Computed values

orthorhombic CrC6O6 (space group Pnma) was studied in GGA-PBE, where its calculated VBM–CBM gap equals 3.8 eV.
orthorhombic Y5ScAg6 (space group Cmmm) was studied in r2SCAN meta-GGA, where its calculated VBM–CBM gap equals 0.0 eV.
Within HSEsol, cubic SnNi3S4 (space group P-43m) is found to have a calculated VBM–CBM gap of 0.0 eV.
Within HSE06 hybrid DFT, ZrSn2O6 (space group P-31m) is found to have a calculated VBM–CBM gap of 5.0 eV.
tetragonal Ca5Ge2Bi (space group I4/mcm) was studied in r2SCAN meta-GGA, where its calculated VBM–CBM gap equals 0.0 eV.
tetragonal NaMnSb (space group P4/nmm) (-1% uniaxial strain along [100]) was studied in r2SCAN meta-GGA, where its calculated VBM–CBM gap equals 1.1 eV.
LaScO3 (space group R-3) (on the lattice of LaYO3) was studied in r²SCAN+D3(BJ)-ATM+SOC, where its calculated VBM–CBM gap equals 4.3 eV. Measurements on unstrained LaScO3 (Pnma) find a band gap of 6.0 eV (onset of optical conductivity).
Within r2SCAN meta-GGA, tetragonal HfZr4C4 (space group I4/m) is found to have a calculated VBM–CBM gap of 0.0 eV.
Within HSE06 hybrid DFT, rhombohedral Lu6MoO12 is found to have a calculated VBM–CBM gap of 3.6 eV.
hexagonal HfTaAl (space group P6_3/mmc) (on the lattice of HfZrAl) was studied in GGA-PBEsol, where its calculated VBM–CBM gap equals 0.0 eV.
tetragonal P3BrCl14 (space group I4/m) was studied in r²SCAN+rVV10, where its calculated VBM–CBM gap equals 2.1 eV.
Within DFT-LDA, tetragonal SrIrGe3 (space group I4mm) (on the lattice of SrNiGe3) is found to have a calculated VBM–CBM gap of 0.0 eV.
orthorhombic YAgOS (space group Pcca) was studied in r2SCAN meta-GGA, where its calculated VBM–CBM gap equals 2.6 eV.
Within r²SCAN+D4, triclinic HAsO3 (space group P1) is found to have a calculated VBM–CBM gap of 3.6 eV.
LaRhO3 (space group Pnma) (on the r2SCAN structure) was studied in an optimally tuned hybrid with spin-orbit coupling, where its calculated VBM–CBM gap equals 1.4 eV. Experiment gives LaRhO3 (Pnma) a band gap of 1.35 eV.
tetragonal GaAl2N3 (space group I-4m2) (-4.5% uniaxial strain along [001]) was studied in PBE0, where its calculated VBM–CBM gap equals 5.1 eV. In the lab, GaAl2N3 (alloy, P63mc) shows a band gap of 4.87 eV (film, optical transmittance and reflectance).